Computed values

Crystal; Symmetry; Functional; Remark; Atomic volume [Å³/atom]; expt.
tetragonal Mn2FeSn; P4/mmm, no. 123; vdW-DF-cx; -; 13.4; -
hexagonal tungsten mononitride; P6_3mc, no. 186; DFT-r2SCAN; -; 10.1; WN (P-6m2): volume = 10.23 Å³/atom (diffraction)
L12 CrPt3; -; r2SCAN+D3; -; 14.6; volume = 14.52 Å³/atom (diffraction)
tetragonal Ti4CuAl; P4/mmm, no. 123; DFT-PBEsol; -; 15.6; -
Fe3PbSn2; P6/mmm; rev-vdW-DF2; not the ground state; 18.1; -
trigonal Ba2Fe2AlF11; P3_2, no. 145; r2SCAN+U; -; 13.8; -
tetragonal Al4NPAs2; P-4m2, no. 115; GFN1-xTB (tight binding); -; 18.7; -
orthorhombic Ba2Ag3Al; Fmmm, no. 69; DFT-r2SCAN; -; 30.3; -